{"formula": "monoclinic BaPt2GeSb", "sg": "P21/m, #11", "xc": "r2SCAN", "per-atom electron population of the occupied Ba(5p) states": 6.0, "barium 5p band centre (filled states only, Fermi level at zero) [eV]": -13.26, "per-atom electron population of the occupied Pt(5d) states": 9.1, "platinum 5d band centre (filled states only, Fermi level at zero) [eV]": -3.42, "per-atom electron population of the occupied Ge(4s) states": 1.6, "germanium 4s band centre (filled states only, Fermi level at zero) [eV]": -8.56}
{"formula": "orthorhombic SrCaSi", "sg": "Pnma, #62", "case": "lanthanum-for-calcium substitution, in the growth environment that most promotes this defect", "xc": "r²SCAN with HSE06 band edges", "remark": "further charges may be stable", "formation energy ΔE_f with the Fermi level at the center of the bandgap [eV]": -0.11}
{"formula": "monoclinic BeGeAsP", "sg": "Cc, #9", "xc": "r2SCAN", "position of the strongest Raman peak [cm-1]": 241, "percentage contribution of the strongest mode to the total integrated Raman intensity": 25, "Raman scattering efficiency of the most intense mode [×10⁻⁹ per cm per sr]": 4500, "differential Raman cross section per unit volume summed over all lines [×10⁻⁹ per cm per sr]": 18000, "mean optical dielectric constant": 10.36}
{"formula": "trigonal LiCrS2", "sg": "P-3m1, #164", "xc": "r2SCAN", "magnitude of the Cr quadrupole coupling constant [MHz]": 1.24, "maximum chromium nuclear quadrupole resonance (NQR) frequency [MHz]": 0.636, "V_zz at the S nucleus [×10²¹ V/m²]": -1.60, "electric field gradient asymmetry η at the sulfur nucleus": 0.02, "magnitude of the S quadrupole coupling constant [MHz]": 2.69, "maximum sulfur nuclear quadrupole resonance (NQR) frequency [MHz]": 1.34}
{"formula": "hexagonal MoPtSe4", "sg": "P-6m2, #187", "xc": "PBEsol", "calculated energy gap [eV]": 0.00}
{"formula": "orthorhombic PbCu2O3", "sg": "Cmmm, #65", "case": "at the lattice parameters of BaCu2O3", "xc": "HSE12", "mean density of states in a window of roughly ±0.2 eV centred on E_F [states/eV per atom]": 0.197}
{"formula": "Cmc21 Ag2GeS3(100) on P-421m BaS3(100)", "xc": "r²SCAN+rVV10", "work of separation per unit area [J m⁻²]": 0.36, "shortest distance across the interface [angstrom]": 2.59, "interfacial dipole [eV]": 0.35}
{"formula": "scheelite-type CaMoO4", "xc": "mBJ", "calculated energy gap [eV]": 4.32, "experiment": "band gap = 4.76 eV (single crystal, optical absorption edge)"}
{"formula": "BeBON", "sg": "P-6m2", "xc": "r²SCAN+rVV10", "average volume per atom [Å^3/atom]": 8.7}
{"formula": "orthorhombic Ni2Rh2GeSi", "sg": "Pmc21, #26", "xc": "r2SCAN", "resistivity–mean free path product along the worst axis [×10⁻¹⁶ Ω m²]": 21.5}
{"formula": "tetragonal Ba4Bi2O", "sg": "I4mm, #107", "xc": "r2SCAN", "net magnetization [μB/atom]": 0.00}
{"formula": "trigonal Ca2SnTe3", "sg": "P-3m1, #164", "xc": "r²SCAN+rVV10 shifted to the HSE06 gap", "calculated absorption onset energy minus bandgap [eV]": 0.30, "E_onset (direct absorption, α = 10/μm) [eV]": 2.39, "α_dir(589 nm) [per μm]": 1.8, "theoretical maximum power conversion efficiency of a 0.5 μm thick solar cell from direct absorption [%]": 20.2}
{"formula": "Au2GaAl6", "sg": "Immm", "xc": "r2SCAN", "Au 5d PDOS at E_F (states/eV/Au atom)": 0.029, "Ga 4s PDOS at E_F (states/eV/Ga atom)": 0.028, "Ga 4p PDOS at E_F (states/eV/Ga atom)": 0.19, "Al 3p PDOS at E_F (states/eV/Al atom)": 0.16}
{"formula": "hexagonal HfGe", "sg": "P63/mmc, #194", "case": "input structure: wurtzite (B4)", "xc": "RPA@r²SCAN", "ΔE relative to Fm-3m [meV per atom]": 368.6}
{"formula": "cubic NaLaRuH6", "sg": "F-43m, #216", "xc": "PET-OMAD-S (machine-learned potential)", "VRH shear modulus G [GPa]": 26.01, "polycrystalline Young's modulus (Hill) [GPa]": 67.49, "c11 [GPa]": 93.68, "c12 [GPa]": 36.42, "c44 [GPa]": 24.40, "Hill-averaged Poisson ratio": 0.297}
{"formula": "Fe3Si", "sg": "Fm-3m", "xc": "MACE-MPA-0 (machine-learned potential)", "average volume per atom [Å^3/atom]": 11.2, "experiment": "volume = 11.34 Å³/atom (diffraction)"}